DFT results

Q: What does HSE06 fit to orders give for manganese titanate-I (transition: Néel)?
A: The mean-field Néel temperature T_N from HSE06 energy mapping is 132 K, the HSE06 Weiss constant from a fit to ordered spin states is -166 K, the magnon bandwidth from HSE06 energy mapping is 13 meV and the spin-wave velocity (HSE06, total-energy mapping) is 4.34 km/s.
As measured, MnTiO3 (R-3) has a Curie-Weiss temperature of -219 K (I, magnetic susceptibility) and a highest magnon energy of 10.7 meV (at 2 K, by inelastic neutron scattering).

Q: What does hybrid DFT (HSE06) give for Y2ZnS4 in Fd-3m?
A: The calculated band gap E$_g$ is 1.64 eV.

Q: What does DFT (r2SCAN) give for BiRuS in P2$_1$/c?
A: The V/N is 19.7 A^3/atom.

Task: estimate the DFT (r2SCAN) result for Y2NiGa in P21/m.
Answer: Im ε$_{inter}$ at ħω = 0.5 eV 56, Im ε$_{inter}$ at ħω = 0.75 eV 55, Im ε$_{inter}$ at ħω = 1 eV 41, Im ε$_{inter}$ at ħω = 1.25 eV 29, Im ε$_{inter}$ at ħω = 1.5 eV 20 and Im ε$_{inter}$ at ħω = 2 eV 14